{"formula": "FeSi2 (tetragonal FeSi2 type, P4/mmm, Z = 1)", "source": "experimental", "unit cell volume [Å³]": 36.75}
{"formula": "Eu3Ga8 (Immm, 22 atoms per cell, diffraction)", "source": "experimental", "unit cell volume [Å³]": 498.3}
{"formula": "ZrAg2Se2O6F2 (Cmce, Z = 8, 293 K, diffraction)", "source": "experimental", "unit cell volume [Å³]": 1453}
{"formula": "Tl2O3 (avicennite, bixbyite type, Ia-3, 80 atoms per cell)", "source": "experimental", "unit cell volume [Å³]": 1164}
{"formula": "SmGa2 (P6/mmm, Z = 1, diffraction)", "source": "experimental", "unit cell volume [Å³]": 64.97}
{"formula": "KPrO2 (α-NaFeO2 type, R-3m, hexagonal axes, Z = 3)", "source": "experimental", "unit cell volume [Å³]": 214}
{"formula": "TaSi2 (hexagonal, P6222, 9 atoms per cell)", "source": "experimental", "unit cell volume [Å³]": 130.2}
{"formula": "Fe2CdO4 (spinel structure, Fd-3m, Z = 8)", "source": "experimental", "unit cell volume [Å³]": 654}
{"formula": "C4H9NO2 (C2/m, 64 atoms per cell, 298 K, diffraction)", "source": "experimental", "unit cell volume [Å³]": 536.6}
{"formula": "BaAlAu (P213, Z = 4, X-ray diffraction)", "source": "experimental", "unit cell volume [Å³]": 337.9}
{"formula": "Sb2Tl7 (cubic, Im-3m, 54 atoms per cell)", "source": "experimental", "unit cell volume [Å³]": 1566}
{"formula": "C8H22I6N2Pb (P21/c, Z = 2, 173 K, diffraction)", "source": "experimental", "unit cell volume [Å³]": 1145}
{"formula": "PtAs2 (C2, Pa-3, 12 atoms per cell)", "source": "experimental", "unit cell volume [Å³]": 211.7}
{"formula": "FeBiO3 (R3c, hexagonal axes, 30 atoms per cell, 295 K, diffraction)", "source": "experimental", "unit cell volume [Å³]": 374}
{"formula": "UPt5 (AuBe5 type, F-43m, Z = 4)", "source": "experimental", "unit cell volume [Å³]": 408.7}
{"formula": "H4C6N2O (P21/c, Z = 4, 295 K, diffraction)", "source": "experimental", "unit cell volume [Å³]": 554.4}